{"compound": "TaBa2GeO6", "space_group": "P4/mmm", "system": "at the lattice parameters of Ba2TaSnO6", "method": "DFT-r2SCAN", "C33 [GPa]": 126.5, "C44 [GPa]": 82.89, "Poisson's ratio from the Hill-averaged bulk and shear moduli": 0.196, "polycrystalline longitudinal sound velocity [km/s]": 5.301, "transverse elastic wave velocity in the polycrystal [km/s]": 3.260, "Debye temperature (elastic) [K]": 439.0}
{"compound": "cubic SrTiO3", "space_group": "Pm-3m", "method": "optB86b-vdW", "C33 [GPa]": 340, "C44 [GPa]": 115, "C66 [GPa]": 115, "expt.": "C44 120.8 GPa (cubic perovskite, single crystal, 295 K, resonant ultrasound spectroscopy)"}
{"compound": "chalcopyrite ZnSiP2", "space_group": "I-42d", "method": "optB88-vdW", "C33 [GPa]": 133, "C44 [GPa]": 71.0, "C66 [GPa]": 68.4}
{"compound": "cubic BaTiO3", "space_group": "Pm-3m", "method": "DFT-r2SCAN", "C33 [GPa]": 315, "C44 [GPa]": 133, "C66 [GPa]": 133, "expt.": "C44 108 GPa (cubic, single crystal, paraelectric phase)"}
{"compound": "Y4Te3", "space_group": "R-3m", "method": "DFT-r2SCAN", "C33 [GPa]": 89.43, "C44 [GPa]": 41.75, "Poisson's ratio from the Hill-averaged bulk and shear moduli": 0.281, "polycrystalline longitudinal sound velocity [km/s]": 4.137, "transverse elastic wave velocity in the polycrystal [km/s]": 2.284, "Debye temperature (elastic) [K]": 241.9}
{"compound": "HfLu2SrO6", "space_group": "R-3", "system": "at the lattice parameters of SrLa2HfO6", "method": "DFT-HSE06", "C33 [GPa]": 172.4, "C44 [GPa]": 44.24, "Poisson's ratio from the Hill-averaged bulk and shear moduli": 0.220, "polycrystalline longitudinal sound velocity [km/s]": 4.695, "transverse elastic wave velocity in the polycrystal [km/s]": 2.814, "Debye temperature (elastic) [K]": 369.2}
{"compound": "GaZn2Sc3", "space_group": "P-3m1", "method": "DFT-PBEsol", "C33 [GPa]": 190.4, "C44 [GPa]": 42.12, "ħω_p (directional average) [eV]": 3.577, "intraband plasma frequency ωp (E ∥ ab) [eV]": 3.612, "Drude plasma energy ħω_p along the c axis [eV]": 3.506, "ρ × λ (directional average) [10⁻¹⁶ Ω m²]": 13.20}
{"compound": "RuNb5Ge2", "space_group": "P-4m2", "method": "DFT-PBEsol", "C33 [GPa]": 413.8, "C44 [GPa]": 90.45, "Poisson's ratio from the Hill-averaged bulk and shear moduli": 0.283, "polycrystalline longitudinal sound velocity [km/s]": 6.120, "transverse elastic wave velocity in the polycrystal [km/s]": 3.368, "Debye temperature (elastic) [K]": 443.7}
{"compound": "SrAu3Ga2", "space_group": "P6/mmm", "method": "DFT-r2SCAN", "C33 [GPa]": 160.5, "C44 [GPa]": 32.10, "Poisson's ratio from the Hill-averaged bulk and shear moduli": 0.350, "polycrystalline longitudinal sound velocity [km/s]": 3.363, "transverse elastic wave velocity in the polycrystal [km/s]": 1.617, "Debye temperature (elastic) [K]": 197.2}
{"compound": "Na2KAsO4", "space_group": "I-42m", "method": "DFT-PBEsol", "C33 [GPa]": 41.63, "C44 [GPa]": 25.20, "Poisson's ratio from the Hill-averaged bulk and shear moduli": 0.296, "polycrystalline longitudinal sound velocity [km/s]": 4.820, "transverse elastic wave velocity in the polycrystal [km/s]": 2.596, "Debye temperature (elastic) [K]": 349.2}
{"compound": "monoclinic LaPO4", "method": "optB86b-vdW", "C33 [GPa]": 184, "C44 [GPa]": 46.3, "C66 [GPa]": 45.7}
{"compound": "zinc blende AlP", "method": "r²SCAN+D4", "C33 [GPa]": 139, "C44 [GPa]": 67.2, "C66 [GPa]": 67.2}